composition & method & unit cell volume [Å³] \\
\hline
CePt3Si (tetragonal, P4mm, Z = 1, single crystal) & experiment & 90.23 \\
CdH14C10N4 (P3221, Z = 3, 250 K, diffraction) & experiment & 894.8 \\
Sr2MnO2Cl2 (I4/mmm, 14 atoms per cell, 150 K, neutron powder diffraction) & experiment & 250.2 \\
Zn2SnO4 (spinel, Fd-3m, Z = 8) & experiment & 658.5 \\